Calculated properties

Within r2SCAN+rVV10, VIr3 (100) (Pm-3m) on a ZnAl2Se4 (100) (I-4) substrate (remark: this method failed a lab check: work of separation) is found to have a work of separation (WoS) of 2.48 J m⁻².
Within r²SCAN, ScHf2Ir4Zn (space group R-3m, No. 166) is found to have a D(EF) of 0.44 per eV per atom.
Within r2SCAN+rVV10, SrRhSb (space group P21/c, No. 14) is found to have a Vzz at the Sr nucleus of -3.68 ×10²¹ V/m², an EFG asymmetry (Sr) of 0.73, a modulus of the strontium nuclear quadrupole coupling e²Qq/h of 27.2 MHz, a highest pure quadrupole resonance frequency of strontium of 4.33 MHz, a Vzz at the Rh nucleus of -6.42 ×10²¹ V/m² and an EFG asymmetry (Rh) of 0.88.
N on C's site in 4H-SiC (space group P63mc) (site 2b at 1/3 2/3 0.44, in the growth that favours it most) was studied in r2SCAN with HSE06 band edges (remark: further charges may be stable), where its defect formation energy ΔHD,q (q = +1, EF = EV) equals -1.30 eV, its defect formation energy ΔHD,q (q = 0, EF = EV) equals 1.79 eV and its defect formation energy ΔHD,q (q = -1, EF = EV) equals 5.49 eV.
Ca4Sb2O (001) (I4/mmm) on a GaN (110) (F-43m) substrate was studied in r2SCAN+rVV10, where its work of separation (WoS) equals 1.60 J m⁻², its shortest interatomic distance across the interface equals 2.30 Å and its dipole-induced potential shift at the interface equals -0.784 eV.
Cs3K2NpO6 (space group C2/m, No. 12) was studied in r2SCAN + SOC, where its SOC-induced valence-band spin splitting equals 0.00 meV, its spin-splitting coefficient αVB equals 0.00 eV Å, its SOC-induced conduction-band spin splitting equals 0.00 meV and its spin-splitting coefficient α for conduction electrons equals 0.00 eV Å.
Within PET-OMAD-S (machine-learned potential), löllingite (iron diarsenide) is found to have an isotropic shear modulus μ (Hill approximation) of 92.64 GPa, an aggregate Young's modulus Y (VRH) of 228.4 GPa, a ν (Hill average) of 0.233, a polycrystalline longitudinal elastic wave velocity vl of 5.872 km s⁻¹, a vt (polycrystal) of 3.466 km s⁻¹ and a θD from elastic constants of 466.1 K. Experimentally, it has a Debye temperature of 510 K (single crystal, calorimetric, specific heat).
YPd7Cu5 (space group Imm2, No. 44) was studied in r²SCAN, where its bulk modulus B0 equals 160 GPa.
Within r2SCAN + SOC, hole transport in Cu2SnSe2S (space group Cmc21, No. 36) (remark: The undoped crystal's own electrons and holes change the coefficient by 10 μV/K or more up to 10¹⁹ per cm³ at 300 K, up to 10²⁰ at 600 K and up to 10²⁰ at 900 K, and the second set's often at heavier doping and lower temperature too. Those values, of which some even have their sign reversed, hang on the gap, and on giving electrons and holes the same relaxation time. r2SCAN usually makes a gap too narrow. HSE06 gives these bands a gap of 0.43 eV) is found to have a maximum power factor per unit relaxation time (PF/τ) at 300 K of 11 ×10¹⁰ W/(m K² s), a maximum power factor per unit relaxation time (PF/τ) at 600 K of 30 ×10¹⁰ W/(m K² s) and a maximum power factor per unit relaxation time (PF/τ) at 900 K of 43 ×10¹⁰ W/(m K² s).
Zn2SiSe4 (space group Fd-3m) was studied in HSE06, where its calculated band gap equals 0.27 eV.
Within r²SCAN, KNa2CuO2 (space group I4mm, No. 107) is found to have a cV(298 K) of 0.726 J g⁻¹ K⁻¹.
Within r²SCAN, In3Ga2Sn3 (space group P-1, No. 2) is found to have a lightness (L*) of 93, a redness (a*) of 0.00, a b* of 0.00 and a colour coordinate C* (CIELAB) of 0.00.
CdSiN2 (space group Pmc21, No. 26) was studied in HSE06, where its calculated band gap equals 2.41 eV.
Within r2SCAN+D3(BJ), ZrTi2S3H3Br3 (space group Cm, No. 8) is found to have an E_f of -1.28 eV atom⁻¹.
Cs3Ca2I2Br5 (space group I4/mmm, No. 139) was studied in r2SCAN+rVV10, where its me* in the ab plane equals 0.49 m_0 and its electron effective mass along the c axis equals 28 m_0.
FrRb3O (space group Pm-3m, No. 221) was studied in r²SCAN, where its magnetic moment equals 0.00 μB per atom.
Ba2MgAs2 (space group P21/c, No. 14) was studied in r2SCAN+rVV10, where its average Ba Bader charge equals 1.29 e, its average Mg Bader charge equals 1.56 e and its average As Bader charge equals -2.07 e.
Within r²SCAN, BiIn2WO8 (space group Cmmm) is found to have a T_lum (film thickness 10 nm) of 80 %, a width of the photon-energy range with hyperbolic dispersion of 1.02 eV and an average imaginary part of the interband relative permittivity (800–2500 nm) of 0.03.
Within r²SCAN, Li2MgSi (space group P-43m, No. 215) is found to have a proportion of the positive part of the thermal expansion coefficient α at 300 K cancelled by phonons with Grüneisen parameter γ < 0, from the r2SCAN functional of 0.00 % and an αV/3 at 300 K (r2SCAN, full QHA) of 28.9 ppm/K.
Within HSE06, MgSc2Ga (space group P4/mmm, No. 123) is found to have an E_f of -0.37 eV atom⁻¹.
Within r²SCAN, a film of crystalline RhW on amorphous ZrO2, with 4.5 interfacial O atoms per nm² (remark: a learned potential made the glass; this method failed its lab check) is found to have an effective work function of 4.479 eV.
Within r2SCAN+rVV10, a configurationally random alloy of BiSb3GeTe7 (space group P-3m1, No. 164) is found to have an alloy formation energy relative to the end members of 0.7 meV atom⁻¹, a regular-solution coefficient of the mixing energy of 0.011 eV per shared site, a ρ of 6.62 g/cm3 and a relative volume deviation from Vegard's law of 0.2 %.
Within HSE06 with spin-orbit coupling, ZnGaAsPo (space group P3m1) is found to have a SOC-included electronic gap at the HSE06 level of 0.00 eV.
Within r2SCAN+rVV10, Ba6AgP2 (space group P-31m, No. 162) is found to have a normalized volume derivative of the magnetic moment, (V/M)(dM/dV) of -0.74.